Calculated properties

PBEsol+DMFT predicts that KTi₃O₆ in P2₁/m (remark: doubtful: the result may have an error that comes from the set-up or the analysis) has a coefficient of the T-linear term in the electronic heat capacity of 11.70 mJ/(mol K²).
r2SCAN gives BaMg₂Si₂ in I4/mmm a heat capacity at constant volume (50 K) of 27.0 J/(mol K), a heat capacity at constant volume (100 K) of 68.0 J/(mol K), a heat capacity at constant volume (200 K) of 104.0 J/(mol K), a heat capacity at constant volume (298 K) of 114.5 J/(mol K), a heat capacity at constant volume (600 K) of 122.0 J/(mol K) and a heat capacity at constant volume (1000 K) of 124.0 J/(mol K).
r2SCAN gives BaCa₂LaPd in P4/mmm an E_above_hull of 38 meV per atom, a cohesive energy of the solid of 3.15 eV/atom, an electronic density of states at the Fermi level N(EF) of 0.68 per eV per atom, an unenhanced Sommerfeld coefficient γ of 8.05 mJ/(mol K²) and a calculated density of 3.88 g/cm^3.
r2SCAN predicts that HfZrTa₂Sn₂ in I4mm has an E_above_hull of 18 meV per atom, a cohesive energy of the solid of 6.09 eV/atom, an electronic density of states at the Fermi level N(EF) of 0.44 per eV per atom, an unenhanced Sommerfeld coefficient γ of 6.18 mJ/(mol K²), a calculated density of 11.47 g/cm^3 and a ΔHf (incl. SOC) of -0.346 eV/atom.
r²SCAN+U predicts that CoPtO4 in Fdd2 has an E_above_hull of 34 meV per atom, an electronic density of states at the Fermi level N(EF) of 0.23 per eV per atom, an unenhanced Sommerfeld coefficient γ of 3.18 mJ/(mol K²), a calculated density of 8.96 g/cm^3 and a ΔHf (incl. SOC) of -0.855 eV/atom.
PBEsol+DMFT predicts that HfZr₂VS₈ in C222 has a coefficient of the T-linear term in the electronic heat capacity of 37.33 mJ/(mol K²).
harmonic phonons (r²SCAN+U, with PBEsol+U's Born charges) gives Cr2O3 in R-3c a first phononic bandgap edge ratio f_upper/f_lower from r2SCAN+U (1 when there is no gap) of 1.09, a phonon zero-point energy EZP from r2SCAN with a Hubbard U correction of 79.4 meV per atom, a vibrational contribution to the entropy at T = 298 K from r2SCAN with a Hubbard U correction of 66.5 J/(mol K) and a phonon heat capacity at 298 K in the harmonic approximation (r2SCAN+U) of 87.5 J/(mol K). Measurements on it find a standard entropy of 81 J/(mol K) (trigonal) and a heat capacity of 118.7 J/(mol K) (298.15 K, evaluated compilation).
r²SCAN, harmonic, at constant volume gives RuOs₂Al₂Ge₃ in P-4n2 a r2SCAN harmonic phonon heat capacity at 298 K of 180.0 J/(mol K).
r2SCAN predicts that Mo₂GaC MAX phase in P6₃/mmc has a vibrational contribution to the entropy at 50 K of 7.2 J/(mol K), a vibrational contribution to the entropy at 100 K of 29.6 J/(mol K), a vibrational contribution to the entropy at 200 K of 71.6 J/(mol K), a vibrational contribution to the entropy at 298 K of 103.2 J/(mol K), a vibrational contribution to the entropy at 600 K of 166.4 J/(mol K) and a vibrational contribution to the entropy at 1000 K of 215.6 J/(mol K).
r2SCAN gives Cu₂Sb:Co,Ga (6 Co_Cu per 16 Cu sites, 2 Ga_Sb per 8 Sb sites) (remark: it fails the test of stability) a relative volume of formation of -11.54 %, a formation enthalpy ΔHf of 0.0621 eV/atom and an energy relative to the lowest-energy decomposition products of 0.1439 eV/atom.
r2SCAN gives non-crystalline W₀.₇₆P₀.₂₄ (remark: a learned potential made the glass) a density of states N(EF) of 0.54 per eV per atom and a γ_band of 1.6 ×10⁻⁴ k_B/K per atom.
r²SCAN+rVV10 predicts that Nb₃SBr₇ in P3m1 has a vibrational contribution to the entropy at 50 K of 44 J/(mol K), a vibrational contribution to the entropy at 100 K of 134 J/(mol K), a vibrational contribution to the entropy at 200 K of 278 J/(mol K), a vibrational contribution to the entropy at 298 K of 377 J/(mol K), a vibrational contribution to the entropy at 600 K of 562 J/(mol K) and a vibrational contribution to the entropy at 1000 K of 701 J/(mol K).
r2SCAN gives Mg2Pt3Au3 in Pmmm an E_above_hull of 5 meV per atom, a cohesive energy of the solid of 4.39 eV/atom, an electronic density of states at the Fermi level N(EF) of 0.26 per eV per atom, an unenhanced Sommerfeld coefficient γ of 4.88 mJ/(mol K²), a calculated density of 15.81 g/cm^3 and a ΔHf (incl. SOC) of -0.539 eV/atom.
r2SCAN predicts that La₂Zn in Cmcm has an E_above_hull of 24 meV per atom, a cohesive energy of the solid of 3.33 eV/atom, an electronic density of states at the Fermi level N(EF) of 1.04 per eV per atom, an unenhanced Sommerfeld coefficient γ of 7.38 mJ/(mol K²) and a calculated density of 6.28 g/cm^3.
r2SCAN predicts that Ba3Au2 in P-3m1 has an E_above_hull of 13 meV per atom, a cohesive energy of the solid of 3.24 eV/atom, an electronic density of states at the Fermi level N(EF) of 0.64 per eV per atom, an unenhanced Sommerfeld coefficient γ of 7.50 mJ/(mol K²), a calculated density of 7.08 g/cm^3 and a ΔHf (incl. SOC) of -0.644 eV/atom.
r2SCAN predicts that ScZrMnNi₃ in R3m has an E_above_hull of 17 meV per atom, a cohesive energy of the solid of 4.88 eV/atom, an electronic density of states at the Fermi level N(EF) of 0.77 per eV per atom, an unenhanced Sommerfeld coefficient γ of 10.80 mJ/(mol K²) and a calculated density of 7.13 g/cm^3.